Hg2Th (CaIn2 type, P63/mmc, 6 atoms per cell) by measurement -> unit cell volume 149.8 Å³
CeRhIn5 (P4/mmm, 7 atoms per cell, single crystal, single-crystal diffraction) by measurement -> unit cell volume 163.5 Å³
MnFe2O4 (cubic spinel, Fd-3m, 56 atoms per cell) by measurement -> unit cell volume 616.3 Å³
LaAl2BOs2 (P4/mmm, Z = 1, single crystal) by measurement -> unit cell volume 99.74 Å³